composition, source, unit cell volume
"C3H3AsNCl2 (P-1, 40 atoms per cell, 293 K, diffraction)", measured, "613.6 Å³, or 15.34 Å³ per atom"
"Nb3Sb (β-W, Pm-3n, 8 atoms per cell)", measured, "145.8 Å³, or 18.22 Å³ per atom"